First-principles data

| Crystal | Symmetry | System | lab value | Theory | Remark | Result |
|---|---|---|---|---|---|---|
| Sn1 Sr5 Te6 | C2/m | - | - | r2SCAN+rVV10 | - | lattice vibrational entropy at 50 K 102 J/(mol K); lattice vibrational entropy at 100 K 253 J/(mol K); lattice vibrational entropy at 200 K 443 J/(mol K); lattice vibrational entropy at 298 K 559 J/(mol K); lattice vibrational entropy at 600 K 767 J/(mol K); lattice vibrational entropy at 1000 K 919 J/(mol K) |
| Ag2 Al7 Ca2 Y1 | R-3m | - | - | r²SCAN | - | energy above the ground-state hull 38 meV per atom; atomization energy per atom 3.63 eV atom⁻¹; density of states at the Fermi level 0.36 per eV per atom; Sommerfeld constant without mass enhancement 10.2 mJ/(mol K²); density 4.00 g cm⁻³ |
| Hf4 In1 N3 | P6_3/mmc | - | - | r²SCAN | - | energy above the ground-state hull 6 meV per atom; atomization energy per atom 6.80 eV atom⁻¹; density of states at the Fermi level 0.22 per eV per atom; Sommerfeld constant without mass enhancement 4.16 mJ/(mol K²); density 12.79 g cm⁻³; DFT+SOC formation energy -1.519 eV atom⁻¹ |
| CuInAl | P4/nmm | - | - | r²SCAN | - | atomization energy per atom 3.40 eV atom⁻¹; density of states at the Fermi level 0.28 per eV per atom; Sommerfeld constant without mass enhancement 2.01 mJ/(mol K²); density 6.27 g cm⁻³ |
| Ir5 Pt1 V2 | Amm2 | - | - | r²SCAN | - | energy above the ground-state hull 25 meV per atom; atomization energy per atom 6.85 eV atom⁻¹; density of states at the Fermi level 0.51 per eV per atom; Sommerfeld constant without mass enhancement 9.68 mJ/(mol K²); density 18.8 g cm⁻³; DFT+SOC formation energy -0.518 eV atom⁻¹ |
| titanium zirconium oxide glass (Ti0.83Zr0.17O2) | - | - | - | r2SCAN+rVV10 | a learned potential made the glass | vibrational contribution to the entropy at 300 K 2.06 k_B per atom; ZPE 73.8 meV per atom |
| Co1 Mo1 Ni1 | P3m1 | - | - | PBEsol+DMFT | - | linear specific heat coefficient γ 18.069 mJ/(mol K²) |
| BaRhZn4 | Pmma | - | - | r²SCAN | - | energy above the ground-state hull 66 meV per atom; atomization energy per atom 2.53 eV atom⁻¹; density of states at the Fermi level 0.50 per eV per atom; Sommerfeld constant without mass enhancement 7.14 mJ/(mol K²); density 6.76 g cm⁻³ |
| Au3 Ge4 Pd1 Y2 | P-4m2 | - | - | r²SCAN | - | energy above the ground-state hull 80 meV per atom; atomization energy per atom 4.38 eV atom⁻¹; density of states at the Fermi level 0.35 per eV per atom; Sommerfeld constant without mass enhancement 8.3 mJ/(mol K²); density 9.90 g cm⁻³; DFT+SOC formation energy -0.590 eV atom⁻¹ |
| solid PdSn | - | - | - | r²SCAN | - | volume change on formation from the elements -8.48 %; formation energy relative to the pure elements -111.0 kJ/mol; energy relative to competing phases -14.6 kJ/mol |
| Al12 Mn1 Ru1 | Amm2 | - | - | r²SCAN | - | energy above the ground-state hull 7 meV per atom; atomization energy per atom 3.99 eV atom⁻¹; density of states at the Fermi level 0.23 per eV per atom; Sommerfeld constant without mass enhancement 7.7 mJ/(mol K²); density 3.72 g cm⁻³ |
| otavite (CdCO3) | - | under 4.5 GPa pressure | CdCO3 (R-3c) at ambient pressure: heat capacity = 82.4 J/(mol K) (298 K), standard entropy = 103.9 J/(mol K) (298.15 K, adiabatic calorimetry); CdCO3 (calcite type, R-3c) at ambient pressure: linear thermal expansion coefficient = -2.13 10⁻⁶/K (in the basal plane, 298 K) | r²SCAN | - | lowest zone-center optical phonon frequency (negative if imaginary) 68.55 cm^-1; isotropically averaged linear thermal expansion coefficient (TEC) at 300 K 5.245 ppm/°C; mode-averaged Grüneisen parameter at T = 300 K 0.779; CP(T = 300 K) 79.60 J/(mol K); entropy at 298.15 K 93.65 J/(mol K) |
| Ba2Ga2Al | C2/m | - | - | r²SCAN | - | energy above the ground-state hull 53 meV per atom; atomization energy per atom 3.09 eV atom⁻¹; density of states at the Fermi level 0.46 per eV per atom; Sommerfeld constant without mass enhancement 5.40 mJ/(mol K²); density 4.92 g cm⁻³ |
| Cu1 Pd1 Pt6 | Fm-3m | - | - | r²SCAN | - | energy above the ground-state hull 3 meV per atom; atomization energy per atom 5.35 eV atom⁻¹; density of states at the Fermi level 1.17 per eV per atom; Sommerfeld constant without mass enhancement 22.16 mJ/(mol K²); density 18.82 g cm⁻³; DFT+SOC formation energy -0.081 eV atom⁻¹ |
| Ba2InRhO6 | Fm-3m | - | - | r²SCAN | - | energy above the ground-state hull 8 meV per atom; atomization energy per atom 4.91 eV atom⁻¹; density of states at the Fermi level 0.41 per eV per atom; Sommerfeld constant without mass enhancement 9.7 mJ/(mol K²); density 7.07 g cm⁻³ |
| In2 La12 Ru3 | I4/mmm | - | - | r²SCAN | - | energy above the ground-state hull 81 meV per atom; atomization energy per atom 4.47 eV atom⁻¹; density of states at the Fermi level 1.07 per eV per atom; Sommerfeld constant without mass enhancement 42.8 mJ/(mol K²); density 6.77 g cm⁻³ |